| Crystal | Space group | Case | Functional | Remark | Result | expt. |
|---|---|---|---|---|---|---|
| Na(C$_2$H$_5$O$_2$N)(NO$_3$) (glycine sodium nitrate) | Cc, no. 9 | - | r²SCAN | - | shortest N–H bond length 1.02 Å; shortest C–H bond length 1.09 Å; shortest O–N bond length 1.25 Å; shortest C–O bond length 1.26 Å; shortest Na–O bond length 2.30 Å | - |
| Dy$_2$O$_3$ (dysprosium sesquioxide) | Ia-3, no. 206 | using the r²SCAN-relaxed structure | HISS | 4f levels left out | calculated bandgap energy 6.26 eV | band gap 4.9 eV (optical edge) |
| TlNbO2F2 | Pc | start: r²SCAN | G0W0@r2SCAN | - | G0W0-corrected r2SCAN minimum direct band gap 4.70 eV; minimum direct gap minus fundamental gap from G0W0 on top of r2SCAN 0.00 eV | - |
| Ba$_3$FeMo$_2$O$_9$ | P4mm, no. 99 | - | r²SCAN | - | volume 13.3 Å^3/atom | - |
| AsPSe4 | C2/c | - | r2SCAN+rVV10 shifted to the HSE06 gap | - | calculated E$_{onset}$ − E$_g$ 0.37 eV; photon energy at which the direct absorption coefficient reaches 10 μm⁻¹ 1.92 eV; optical absorption coefficient for vertical transitions at a wavelength of 589 nm 17 per μm; η$_{max}$ of an ideal 0.5 μm thick solar cell (direct transitions only) 20.4 % | - |
| stannite Cu$_2$CdSnTe$_4$(001) deposited on cubic Mg$_2$Ge(110) | - | - | r2SCAN+rVV10 | - | work of separation per unit area 0.81 J/m²; d$_{min}$ (film–substrate) 2.37 Å; dipole-induced potential shift at the interface 0.52 eV | - |
| LaRhPdSbAs | P4/nmm, no. 129 | - | r²SCAN | - | V$_{zz}$(Sb) -16.4 ×10²¹ V/m²; EFG asymmetry (Sb) 0.00; unsigned quadrupole coupling constant (QCC) of Sb 215 MHz; highest Sb NQR frequency 64.5 MHz; V$_{zz}$(As) 0.38 ×10²¹ V/m²; EFG asymmetry (As) 0.00 | - |
| ordered SrCu$_2$Ge$_{1.5}$Si$_{0.5}$ | P-4m2, no. 115 | - | r²SCAN | - | reflectivity for light of wavelength 450 nm 28 %; reflectivity for light of wavelength 550 nm 56 %; reflectivity for light of wavelength 633 nm 66 %; reflectivity for light of wavelength 650 nm 68 % | - |
| CuSiO3 | P-1 | - | r2SCAN+U | - | volume 11.2 Å^3/atom | CuSiO3 (R-3): volume 15.50 Å³/atom (diffraction) |
| Ti2VAl | P4/mmm | - | r²SCAN | - | Ti 3d projected DOS at the Fermi level (states/eV per Ti atom) 1.27; V 3d projected DOS at the Fermi level (states/eV per V atom) 1.04; Al 3p projected DOS at the Fermi level (states/eV per Al atom) 0.17 | - |
| Sn$_3$PbGe$_8$ | Cm, no. 8 | - | HSE | - | enthalpy of formation 0.10 eV per atom | - |
| Ni$_3$In$_7$ | Im-3m, no. 229 | - | r²SCAN | - | modulus of elasticity in shear 47.8 GPa; elastic modulus (E) 121 GPa; Poisson's ratio ν 0.27; mass per unit volume 8.39 g/cm^3; bulk modulus of elasticity 87.8 GPa; A^U 0.17 | - |
| CsK$_5$Ru$_2$O$_9$ | Pnma, no. 62 | - | r²SCAN | - | enthalpy of formation -1.52 eV per atom | - |
| Sc$_4$Co$_2$Pd$_5$Sn$_4$ | P-42m, no. 111 | double counting: fixed, bands: r2scan, kelvin: 600 | r2SCAN+DMFT at 600 K with a fixed double counting, paramagnetic | - | charge gap of the paramagnetic DMFT solution 0.0 eV; largest persistent on-site moment along one axis in the paramagnetic DMFT solution 1.10 μB; maximum instantaneous local moment along a single axis (DMFT) 1.59 μB | - |
| AgCoF3 | R-3c | - | r2SCAN+U | - | energy above the hull (EAH) 0.0 meV per atom; mass per unit volume 5.92 g/cm^3 | - |
| Sr$_3$TaAs$_3$O | Pnma, no. 62 | - | r2SCAN+rVV10 | - | electron DOS mass m$_{de}$ 1.7 m0; effective density of states at the conduction band edge at 300 K 5.6e+19 per cm³; E$_{CB2}$ − E$_{CB1}$ 0.00 eV; effective mass of a hole (m*$_h$) 1.0 m0; hole density-of-states effective mass 1.6 m0; hole effective density of states (Nv) at 300 K 5.1e+19 per cm³ | - |
| Th(TeO$_3$)$_2$ (thorium tellurite) | P2$_1$/c, no. 14 | - | r²SCAN | - | electron DOS mass m$_{de}$ 3.3 m0; effective density of states at the conduction band edge at 300 K 1.5e+20 per cm³; E$_{CB2}$ − E$_{CB1}$ 0.00 eV; effective mass of a hole (m*$_h$) 6.4 m0; hole density-of-states effective mass 9.0 m0; hole effective density of states (Nv) at 300 K 6.7e+20 per cm³ | - |
| NaFeF$_3$ (sodium iron trifluoride) | Pnma, no. 62 | - | r2SCAN+U | - | phonon cut-off frequency ν$_{max}$ 533 cm^-1; frequency of the uppermost LO branch as q → 0 533 cm^-1; average phonon wavenumber 235 cm^-1; Debye temperature from the first moment of the phonon density of states 451 K; largest gap in the phonon spectrum 0 cm^-1; ZPE 43.7 meV per atom | - |
| LaRhSn | P-62m, no. 189 | - | r²SCAN | - | DOS at the Fermi level (SOC included) 0.82 per eV per atom | - |
| Nd$_3$GaO$_6$ | Cmc2$_1$, no. 36 | T = 600 K | r²SCAN | - | κ$_{ph}$ ∥ a 2.4 W m⁻¹ K⁻¹; κ$_{ph}$ ∥ b 2.1 W m⁻¹ K⁻¹; lattice thermal conductivity along the c axis 3.0 W m⁻¹ K⁻¹ | - |
| Ti$_2$VC$_3$ | Immm, no. 71 | - | r²SCAN | - | stiffness coefficient c$_{11}$ 555 GPa; stiffness coefficient c$_{12}$ 135 GPa; stiffness coefficient c$_{13}$ 155 GPa; stiffness coefficient c$_{22}$ 585 GPa; stiffness coefficient c$_{23}$ 133 GPa; stiffness coefficient c$_{33}$ 558 GPa | - |
| CaLaAu$_2$ | Amm2, no. 38 | - | r²SCAN | - | L* value 78; redness (a*) 4; b* coordinate in CIELAB colour space 17; chroma C* 17 | - |
| PbCu$_4$(AsO$_4$)$_3$ | P-1, no. 2 | - | r²SCAN | - | net magnetization 0.094 T; spin polarisation at the Fermi level -100 % | - |
| alpha-AgI$_3$O$_8$ | - | lithium dopant on a silver site, Wyckoff 2a, (x, y, z) = (0, 0, 0), μ$_i$ fixed by the compound's decomposition products | r2SCAN with HSE06 band edges | - | formation energy at the VBM for charge state 0 0.18 eV; formation energy at the VBM for charge state -1 3.01 eV; formation energy at the VBM for charge state -2 4.51 eV | - |
| 1T-NbSe2 | P-3m1 | at 4 GPa | HSE06+D3(BJ) | - | density of states within about 0.2 eV of the Fermi energy 0.395 states/eV per atom; mean magnitude of the group velocity on the Fermi surface 6.867 10⁵ m/s | - |
| BaCrO$_4$ (barium chromate(VI)) | I4$_1$/a, no. 88 | - | B1WC | - | calculated bandgap energy 4.06 eV | BaCrO4 (Pnma): band gap 2.6 eV |
| Y2Ni3IrP4 | P-4m2 | - | r²SCAN | - | DOS at the Fermi level (SOC included) 0.38 per eV per atom; atomisation energy per atom including spin-orbit effects 5.21 eV per atom | - |
| SnPt$_2$Se$_6$ | C2/m, no. 12 | uniaxial strain ε = -0.5% along [010] | r2SCAN+D3(BJ) | - | a-axis lattice constant 11.82 Å; lattice parameter b 3.728 Å; unit cell dimension c 10.38 Å; mass per unit volume 7.780 g/cm^3; ⟨d$_{NN}$⟩ 2.529 Å; minimum first-shell distance around Pt 2.502 Å | - |
| zircon-type neodymium orthovanadate | - | T = 300 K | r²SCAN | - | Λ$_{median}$ of heat-carrying phonons 46 nm; median group speed of heat-conducting phonon modes 3.5 km s⁻¹; median lifetime of heat-carrying phonons 12 ps | - |
| scheelite-type europium(II) molybdate | - | - | r²SCAN | - | net magnetization 0.98 T; spin polarisation at the Fermi level 100 % | - |
| Er2SiO4Se | Pbcm | - | r2SCAN shifted to the HSE06 gap | - | refractive index along the a axis at 589 nm 2.25; index of refraction along b at a wavelength of 589 nm 2.25; index of refraction along c at a wavelength of 589 nm 2.21 | - |
| Nb$_3$AsTe$_3$ | P6$_3$/m, no. 176 | - | r²SCAN | - | enthalpy of formation -0.64 eV per atom | - |